Calculated properties

formula	space group	case	functional	remark	result	experiment
AgAlSiTe₄	I4̄, No. 82	-	DFT (r2SCAN)	-	volume 31.1 Å³ per atom	-
fluorite thorium oxide	-	-	DFT (PBEsol)	-	isotropic shear modulus 95.3 GPa; isotropic Young's modulus 247 GPa; isotropic Poisson's ratio 0.297; elastic constant C11 371 GPa; elastic constant C12 119 GPa; elastic constant C13 119 GPa	shear modulus 95 GPa (typical, dense ceramic), Young's modulus 229 GPa (ceramic, 3.73% porosity), Poisson's ratio 0.28 (fluorite, 298 K), C11 367 GPa (fluorite, single crystal, 300 K, ultrasonic pulse-echo), C12 106 GPa (fluorite, single crystal, 300 K, ultrasonic pulse-echo)
Ti₀.₇₅V₀.₂₅Au₄	I4/m, No. 87	configurationally random alloy	DFT (r2SCAN)	-	mean nearest neighbour distances (Ti–Au) 2.87 Å; mean nearest neighbour distances (V–Au) 2.88 Å	-
2H-silicon carbide	P6₃mc, No. 186	under +2.4% shear between [112̄0] and [11̄00]	DFT (r2SCAN)	-	mean distance to the nearest neighbour 1.875 Å; shortest distance from Si to its first shell of neighbours 1.875 Å; longest distance from Si to its first shell of neighbours 1.897 Å	-
Ga₁₁Ti₂V₁₁O₄₈	P1, No. 1	-	DFT (r2SCAN)	-	bulk modulus 170 GPa	-
ZrW2O8	C2/m	-	r²SCAN+rVV10	-	rms displacement along one axis at 298 K (Zr) 0.092 Å; rms displacement along one axis at 298 K (W) 0.087 Å; rms displacement along one axis at 298 K (O) 0.115 Å	-
In₂SnBi	Pmmn, No. 59	-	r²SCAN+rVV10	-	volume 27.9 Å³ per atom	-
Y₂AgGe	Amm2, No. 38	-	DFT (r2SCAN)	-	interband ε2 (0.5 eV) 39; interband ε2 (0.75 eV) 19; interband ε2 (1 eV) 22; interband ε2 (1.25 eV) 26; interband ε2 (1.5 eV) 17; interband ε2 (2 eV) 16	-
VCrPd₆	P4/mmm, No. 123	-	DFT (r2SCAN)	-	elastic constant (C11) 220 GPa; elastic constant (C12) 154 GPa; elastic constant (C13) 150 GPa; elastic constant (C33) 219 GPa; elastic constant (C44) 100 GPa; elastic constant (C66) 107 GPa	-
Li5Au5Sb	P3m1	-	r²SCAN+rVV10	-	density 10.52 g/cm³; energy above competing phases 42 meV/atom; cohesive energy 3.18 eV/atom; states at Fermi level 0.22 per eV per atom	-
Y₃Ag₂Au	P4/mmm, No. 123	-	DFT (r2SCAN)	-	wavelength (dip in reflectance) 390 nm; reflectance (dip in reflectance) 25 %	-
BiTi₂Se₆	C2/m, No. 12	-	r²SCAN+rVV10	-	electrons per atom (filled shells, Ti 3d) 2.6; band centre from the Fermi level (filled shells, Ti 3d) -2.47 eV; electrons per atom (filled shells, Bi 6s) 1.9; band centre from the Fermi level (filled shells, Bi 6s) -10.47 eV; electrons per atom (filled shells, Bi 6p) 2.4; electrons per atom (filled shells, Se 4p) 4.5	-
RbLi₂SbBr₆	R3̄, No. 148	under biaxial strain of +1.6% in the (0001) plane	PET-MAD-S 1.6 (machine-learned potential)	without LO-TO splitting	top optical phonon 241 cm⁻¹	-
SnON	C2/m	-	r²SCAN+rVV10	-	nearest neighbours (N–N) 1.10 Å; nearest neighbours (Sn–O) 2.13 Å	-
Ni₂TaAl(110) surface	Fm3̄m, No. 225	without spin polarization	DFT (r2SCAN)	-	surface energy 2.20 J/m²	-
Li6O(PO4)Br	F-43m	-	DFT (r2SCAN)	-	mean phonon frequency (Li) 382 cm-1; mean phonon frequency (P) 641 cm-1; mean phonon frequency (O) 487 cm-1; mean phonon frequency (Br) 94 cm-1	-
TiCr₂Mn	F4̄3m, No. 216	-	DFT-LDA	-	lowest optical phonon at the zone centre (negative if imaginary) 282.0 cm⁻¹	-
BaInSn₆	Amm2, No. 38	-	DFT (r2SCAN)	-	mean Bader charge (Ba) 1.21 e; mean Bader charge (In) 0.03 e; mean Bader charge (Sn) -0.21 e	-
Ti₈Fe₁₆AlSi₇(110) surface	Fm3̄m, No. 225	without spin polarization	DFT (r2SCAN)	-	surface energy 2.98 J/m²	-
Sc₂NiPtAs₂	Pm, No. 6	-	DFT (r2SCAN)	-	volume 17.8 Å³ per atom	-
LiHg2TlS4	I-42m	-	DFT (PBEsol)	-	volume 24.3 Å³ per atom	-
MgHg₂Te₃	Cmc2₁, No. 36	vacant mercury site (Va_Hg), growth conditions giving the lowest defect formation energy	r²SCAN+rVV10 with HSE06 band edges	-	formation energy with Fermi level in mid gap 1.17 eV	-
Be3Mn4Ge3O12S	P-43n	-	r²SCAN+U	-	mean on site force constant (Be) 247 N/m; mean on site force constant (Mn) 154 N/m; mean on site force constant (Ge) 615 N/m; mean on site force constant (O) 284 N/m; mean on site force constant (S) 120 N/m	-
AuCr₄S₈	F4̄3m, No. 216	-	DFT (r2SCAN)	-	states at Fermi level with spin-orbit coupling 0.45 per eV per atom	-
K₂NaInSb₂	Cmce, No. 64	neutral vacant antimony site (Va_Sb) (9-fold site), supercell size: 24 atoms, reference: pure elements	SevenNet-l3i5 (machine-learned potential)	-	defect formation energy 1.02 eV	-
Nb2Mo3Al	R-3m	-	PET-OMat-S (machine-learned potential)	-	elastic constant C44 75.52 GPa; Poisson's ratio (Hill average) 0.310; longitudinal speed of sound in a polycrystal 6.115 km/s; transverse speed of sound in a polycrystal 3.211 km/s; elastic Debye temperature 417.0 K	-
Ti₃TaMo	C2/m, No. 12	-	DFT (r2SCAN)	-	states at the Fermi level 1.17 per eV per atom	-
chalcopyrite zinc germanium nitride	-	-	DFT (r2SCAN)	-	static permittivity 10.1	-
AgGa₀.₉In₀.₁O₂	R3̄m, No. 166	configurationally random alloy	hybrid DFT (HSE06)	-	calculated band gap with spin-orbit coupling 1.95 eV; calculated gap bowing 0.25 eV	-
Ga4NAs3	Amm2	on the lattice of Al4NAs3	DFT (r2SCAN)	without LO-TO splitting	top optical phonon 498 cm⁻¹	-
Pb₃ZrTi₂O₉	Cm, No. 8	mobile electrons	HSE06+SOC	-	Seebeck coefficient at 600 K (doping 1e+18 per cm³) -671 μV/K; Seebeck coefficient at 600 K (doping 1e+19 per cm³) -473 μV/K; Seebeck coefficient at 600 K (doping 1e+20 per cm³) -282 μV/K; Seebeck coefficient at 600 K (doping 1e+21 per cm³) -110 μV/K	-
tetragonal WSi₂(001)/cubic PdAs₂(100)	-	-	r²SCAN+rVV10	-	work of separation 1.97 J/m²; shortest distance across 2.30 Å; contact potential -0.549 eV	-